With HSE12s+SOC, we obtain for the (1 1 0) face of tellurium (#221) (d_slab = 11.1 Å) a computed band gap of 0.00 eV. Experimentally, bulk Te (P3221) has a band gap of 0.33 eV.
With DFT-HSE06, we obtain for Sr₂V₂OF₁₀ (#64) a computed band gap of 0.00 eV.
Calculations on Ni₃RhSi₄ (#6) with DFT-r2SCAN yield a computed band gap of 0.00 eV.
Calculations on cubic lanthanum(III) hydride with GW (G₀W₀@HSE06) yield a computed band gap of 0.82 eV. Experimentally, LaH3 (Fm-3m) has an optical gap of 1.87 eV.
With DFT-r2SCAN, we obtain for Sr5Mg19Ge12 (P-62m) a computed band gap of 0.00 eV.
With HISS+SOC, we obtain for Ga₂S₂Se (#9) a computed band gap of 3.41 eV.
With DFT-r2SCAN, we obtain for MgCuAgZn6 (Cm) (+1.5% biaxial strain in the (010) plane, other dimensions held) a computed band gap of 0.00 eV.
Calculations on magnesium tetraphosphide (#14) with DFT-HSE06 yield a computed band gap of 1.19 eV.
Calculations on the (1 0 0) face of La₄GaSb (#15) (d_slab = 4.1 Å) with HISS yield a computed band gap of 0.00 eV.
Calculations on Nb₂Mo₃ (#12) with DFT-HSE06 yield a computed band gap of 0.00 eV.
Calculations on Sc₃PS₃ (#221) with DFT-HSE06 yield a computed band gap of 0.48 eV.
Calculations on W₂CoNiAl₄ (#123) with DFT-PBEsol yield a computed band gap of 0.00 eV.
Calculations on FeCoSb6 (C2/m) with DFT-r2SCAN yield a computed band gap of 0.00 eV.
With DFT-HSE06, we obtain for MnPtTe₄ (#12) a computed band gap of 0.00 eV.
Calculations on MgScZrN₃ (#12) with DFT-HSE06 yield a computed band gap of 1.57 eV.
With DFT-HSE06, we obtain for Ag₂HgGeTe₂Se₂ (#5) a computed band gap of 0.41 eV.
With r2SCAN+U, we obtain for LiFe(AsO₄)(CO₃) (#1) a computed band gap of 0.43 eV.
Calculations on In2PSb (P3m1) with DFT-r2SCAN yield a computed band gap of 0.00 eV.
Calculations on Sr₃Ag₂Zn (#10) with DFT-PBEsol yield a computed band gap of 0.00 eV.
Calculations on SnGe7 (P-43m) with DFT-HSE06 yield a computed band gap of 0.13 eV. Experimentally, SnGe7 (alloy, Fd-3m) has a band gap of 0.44 eV (film, 295 K, micro-photoluminescence peak of the direct band-edge emission).
With OFR2, we obtain for NiSn (P63/mmc) (+1.5% uniaxial strain along [0001]) a computed band gap of 0.00 eV.
Calculations on CsZnAs (#12) with r2SCAN0 yield a computed band gap of 2.59 eV.
Calculations on Ca₂PdZn₂ (#12) with HISS yield a computed band gap of 0.00 eV.
With DFT-r2SCAN, we obtain for Na₃PO₃S (#161) a computed band gap of 4.73 eV.